Compound & Space group & Functional & Remark & Result & experimental value \\
\hline
Mn3Fe(PO4)4 & Pm & r²SCAN+U and HSE06 & - & ε$_∞$ 3.56; ionic part of the relative permittivity 5.66; refraction index 1.89; birefringence magnitude 0.131; sub-bandgap reflectance 0.094; optical polarizability 30.3 Å³ per formula unit & - \\
Ba$_3$CaSe$_4$ & #65 & HSE06 hybrid DFT & - & ε$_∞$ 4.80; refraction index 2.19; birefringence magnitude 0.005; sub-bandgap reflectance 0.139; optical polarizability 35.8 Å³ per formula unit & - \\
USb$_2$O$_6$ & #12 & r²SCAN and r²SCAN+rVV10 & - & ε$_∞$ 5.26; ionic part of the relative permittivity 12.3; refraction index 2.29; birefringence magnitude 0.249; sub-bandgap reflectance 0.154; optical polarizability 18.5 Å³ per formula unit & - \\
BaCaAs$_2$O$_7$ & #2 & r2SCAN meta-GGA & - & ε$_∞$ 2.99; ionic part of the relative permittivity 6.84; refraction index 1.73; birefringence magnitude 0.032; sub-bandgap reflectance 0.071; optical polarizability 15.8 Å³ per formula unit & - \\
BaIn$_2$Se$_2$S$_2$ & #66 & r²SCAN and r²SCAN+rVV10 & - & ε$_∞$ 5.31; ionic part of the relative permittivity 3.87; refraction index 2.30; birefringence magnitude 0.327; sub-bandgap reflectance 0.156; optical polarizability 29.1 Å³ per formula unit & - \\
Ba$_3$LaScS$_6$ & #167 & HSE06 hybrid DFT & - & ε$_∞$ 5.17; refraction index 2.27; birefringence magnitude 0.122; sub-bandgap reflectance 0.151; optical polarizability 41.6 Å³ per formula unit & - \\
AlTa$_2$O$_6$ & #65 & r²SCAN0 & - & ε$_∞$ 4.80; frequency of the lowest-lying optic mode at the zone centre 60 cm⁻¹; maximum phonon frequency ω$_{max}$ at Γ (with NAC) 960 cm⁻¹ & - \\
Ca$_2$VO$_4$ & #55 & r²SCAN+U and HSE06 & has imaginary modes & ε$_∞$ 4.16; refraction index 2.04; birefringence magnitude 0.165; sub-bandgap reflectance 0.117; optical polarizability 10.2 Å³ per formula unit; highest polar LO phonon frequency 780 cm⁻¹ & - \\
NiInF6 & P-1 & HSE06 hybrid DFT & - & ε$_∞$ 2.66; refraction index 1.63; birefringence magnitude 0.100; sub-bandgap reflectance 0.057; optical polarizability 8.39 Å³ per formula unit & - \\
vanadium dioxide & #62 & r²SCAN+U and HSE06 & - & ε$_∞$ 4.11; ionic part of the relative permittivity 3.16; refraction index 2.03; birefringence magnitude 0.145; sub-bandgap reflectance 0.115; optical polarizability 5.54 Å³ per formula unit & VO2 (P21/c): electronic permittivity = 12 (295 K, infrared micro-transmission), refractive index = 2.76 (at 3400 nm) \\
Mn$_2$ZrF$_8$·6H$_2$O & #15 & HSE06 hybrid DFT & - & ε$_∞$ 2.25; refraction index 1.50; birefringence magnitude 0.017; sub-bandgap reflectance 0.040; optical polarizability 18.3 Å³ per formula unit & - \\
SrSiO3 & P212121 & r2SCAN meta-GGA & - & ε$_∞$ 2.75; ionic part of the relative permittivity 7.17; refraction index 1.66; birefringence magnitude 0.008; sub-bandgap reflectance 0.061; optical polarizability 6.24 Å³ per formula unit & SrSiO3 (monoclinic): refractive index = 1.637 (at 589 nm, larger of two listed indices) \\
LaCo$_3$O$_6$ & #12 & r²SCAN+U & - & ε$_∞$ 5.38; ionic part of the relative permittivity 6.78; refraction index 2.32; birefringence magnitude 0.299; sub-bandgap reflectance 0.158; optical polarizability 16.4 Å³ per formula unit & - \\
SrTa2O6 & Pnma & HSE06 hybrid DFT & - & ε$_∞$ 4.18; frequency of the lowest-lying optic mode at the zone centre 42 cm⁻¹; maximum phonon frequency ω$_{max}$ at Γ (with NAC) 926 cm⁻¹ & - \\
RbPaF$_6$ & #67 & r²SCAN and r²SCAN+rVV10 & has imaginary modes & ε$_∞$ 2.17; refraction index 1.47; birefringence magnitude 0.139; sub-bandgap reflectance 0.036; optical polarizability 9.85 Å³ per formula unit; highest polar LO phonon frequency 580 cm⁻¹ & - \\
zinc hexafluorosilicate & #148 & HSE06 hybrid DFT & - & ε$_∞$ 2.04; refraction index 1.43; birefringence magnitude 0.006; sub-bandgap reflectance 0.031; optical polarizability 5.45 Å³ per formula unit & - \\